Calculated properties

With r2SCAN+rVV10, we obtain for Na₃Sr₃GaP₄ (space group P6₃mc, no. 186) an entropy of lattice vibrations at 50 K of 37 J/(mol K), an entropy of lattice vibrations at 100 K of 126 J/(mol K), an entropy of lattice vibrations at 200 K of 274 J/(mol K), an entropy of lattice vibrations at 298 K of 373 J/(mol K), an entropy of lattice vibrations at 600 K of 559 J/(mol K) and an entropy of lattice vibrations at 1000 K of 697 J/(mol K).

Measurements on YTaO4 (M' monoclinic, P2/c) find a standard entropy of 115.6 J/(mol K) (powder, 298 K, cryogenic heat capacity measurements). Calculations on YTaO₄ (space group P2₁/c, no. 14) with DFT-r2SCAN yield an entropy of lattice vibrations at 50 K of 7.8 J/(mol K), an entropy of lattice vibrations at 100 K of 29.4 J/(mol K), an entropy of lattice vibrations at 200 K of 77.4 J/(mol K), an entropy of lattice vibrations at 298 K of 118.8 J/(mol K), an entropy of lattice vibrations at 600 K of 208.8 J/(mol K) and an entropy of lattice vibrations at 1000 K of 281.4 J/(mol K).

Calculations on Ca₅Si₃ (space group I4/mcm, no. 140) with DFT-r2SCAN yield an entropy of lattice vibrations at 50 K of 17.6 J/(mol K), an entropy of lattice vibrations at 100 K of 75.2 J/(mol K), an entropy of lattice vibrations at 200 K of 179.2 J/(mol K), an entropy of lattice vibrations at 298 K of 251.2 J/(mol K), an entropy of lattice vibrations at 600 K of 385.6 J/(mol K) and an entropy of lattice vibrations at 1000 K of 486.4 J/(mol K).

With r2SCAN+rVV10, we obtain for ZrSnO₃ (space group R3̄, no. 148) an entropy of lattice vibrations at 50 K of 11.5 J/(mol K), an entropy of lattice vibrations at 100 K of 33.0 J/(mol K), an entropy of lattice vibrations at 200 K of 77.0 J/(mol K), an entropy of lattice vibrations at 298 K of 114.0 J/(mol K), an entropy of lattice vibrations at 600 K of 191.0 J/(mol K) and an entropy of lattice vibrations at 1000 K of 252.5 J/(mol K).

With DFT-r2SCAN, we obtain for Cu₂ZnSiTe₂S₂ (space group Fmm2, no. 42) an entropy of lattice vibrations at 50 K of 36.8 J/(mol K), an entropy of lattice vibrations at 100 K of 100.8 J/(mol K), an entropy of lattice vibrations at 200 K of 202.4 J/(mol K), an entropy of lattice vibrations at 298 K of 272.8 J/(mol K), an entropy of lattice vibrations at 600 K of 406.4 J/(mol K) and an entropy of lattice vibrations at 1000 K of 506.4 J/(mol K).

Calculations on pyrite-type ZnSe₂ (space group Pa3̄, no. 205) with DFT-r2SCAN yield an entropy of lattice vibrations at 50 K of 15.6 J/(mol K), an entropy of lattice vibrations at 100 K of 45.3 J/(mol K), an entropy of lattice vibrations at 200 K of 88.8 J/(mol K), an entropy of lattice vibrations at 298 K of 117.0 J/(mol K), an entropy of lattice vibrations at 600 K of 168.3 J/(mol K) and an entropy of lattice vibrations at 1000 K of 206.1 J/(mol K).

Calculations on MgCd3O4 (space group P-43m) with DFT-r2SCAN yield an entropy of lattice vibrations at 50 K of 27.2 J/(mol K), an entropy of lattice vibrations at 100 K of 70.4 J/(mol K), an entropy of lattice vibrations at 200 K of 144.0 J/(mol K), an entropy of lattice vibrations at 298 K of 204.0 J/(mol K), an entropy of lattice vibrations at 600 K of 328.8 J/(mol K) and an entropy of lattice vibrations at 1000 K of 427.2 J/(mol K).

Calculations on apatite-type NaSr₃Gd(PO₄)₃F with DFT-r2SCAN yield an entropy of lattice vibrations at 50 K of 34 J/(mol K), an entropy of lattice vibrations at 100 K of 124 J/(mol K), an entropy of lattice vibrations at 200 K of 296 J/(mol K), an entropy of lattice vibrations at 298 K of 433 J/(mol K), an entropy of lattice vibrations at 600 K of 729 J/(mol K) and an entropy of lattice vibrations at 1000 K of 976 J/(mol K).

With DFT-r2SCAN, we obtain for AgCuSe (space group Cmcm, no. 63) an entropy of lattice vibrations at 50 K of 34.2 J/(mol K), an entropy of lattice vibrations at 100 K of 67.8 J/(mol K), an entropy of lattice vibrations at 200 K of 112.8 J/(mol K), an entropy of lattice vibrations at 298 K of 141.0 J/(mol K), an entropy of lattice vibrations at 600 K of 192.6 J/(mol K) and an entropy of lattice vibrations at 1000 K of 230.4 J/(mol K).

Calculations on C₁₄H₁₀Li₂O₆ (space group P2₁/c, no. 14) with r2SCAN+rVV10 yield an entropy of lattice vibrations at 50 K of 29 J/(mol K), an entropy of lattice vibrations at 100 K of 86 J/(mol K), an entropy of lattice vibrations at 200 K of 205 J/(mol K), an entropy of lattice vibrations at 298 K of 317 J/(mol K), an entropy of lattice vibrations at 600 K of 618 J/(mol K) and an entropy of lattice vibrations at 1000 K of 918 J/(mol K).

Calculations on MgCoFe4O8 (space group R3m) with r2SCAN+U yield an entropy of lattice vibrations at 50 K of 8 J/(mol K), an entropy of lattice vibrations at 100 K of 42 J/(mol K), an entropy of lattice vibrations at 200 K of 143 J/(mol K), an entropy of lattice vibrations at 298 K of 237 J/(mol K), an entropy of lattice vibrations at 600 K of 447 J/(mol K) and an entropy of lattice vibrations at 1000 K of 617 J/(mol K).

Calculations on Ba₂Mn(BO₃)₂ (space group R3̄m, no. 166) with r2SCAN+U yield an entropy of lattice vibrations at 50 K of 23 J/(mol K), an entropy of lattice vibrations at 100 K of 74 J/(mol K), an entropy of lattice vibrations at 200 K of 165 J/(mol K), an entropy of lattice vibrations at 298 K of 236 J/(mol K), an entropy of lattice vibrations at 600 K of 388 J/(mol K) and an entropy of lattice vibrations at 1000 K of 517 J/(mol K).

With DFT-r2SCAN, we obtain for LaZrF₇ (space group P2₁, no. 4) an entropy of lattice vibrations at 50 K of 27.9 J/(mol K), an entropy of lattice vibrations at 100 K of 85.5 J/(mol K), an entropy of lattice vibrations at 200 K of 185.4 J/(mol K), an entropy of lattice vibrations at 298 K of 258.3 J/(mol K), an entropy of lattice vibrations at 600 K of 403.2 J/(mol K) and an entropy of lattice vibrations at 1000 K of 514.8 J/(mol K).

With r2SCAN+U, we obtain for MnSc₂CrO₆ (space group P2₁/c, no. 14) an entropy of lattice vibrations at 50 K of 5 J/(mol K), an entropy of lattice vibrations at 100 K of 27 J/(mol K), an entropy of lattice vibrations at 200 K of 95 J/(mol K), an entropy of lattice vibrations at 298 K of 160 J/(mol K), an entropy of lattice vibrations at 600 K of 308 J/(mol K) and an entropy of lattice vibrations at 1000 K of 429 J/(mol K).

With DFT-r2SCAN, we obtain for BaZnCr2O8 (space group R-3) an entropy of lattice vibrations at 50 K of 25 J/(mol K), an entropy of lattice vibrations at 100 K of 80 J/(mol K), an entropy of lattice vibrations at 200 K of 182 J/(mol K), an entropy of lattice vibrations at 298 K of 263 J/(mol K), an entropy of lattice vibrations at 600 K of 437 J/(mol K) and an entropy of lattice vibrations at 1000 K of 580 J/(mol K).

Calculations on Ca₄NF₅ (space group Immm, no. 71) with DFT-r2SCAN yield an entropy of lattice vibrations at 50 K of 10 J/(mol K), an entropy of lattice vibrations at 100 K of 52 J/(mol K), an entropy of lattice vibrations at 200 K of 153 J/(mol K), an entropy of lattice vibrations at 298 K of 234 J/(mol K), an entropy of lattice vibrations at 600 K of 395 J/(mol K) and an entropy of lattice vibrations at 1000 K of 520 J/(mol K).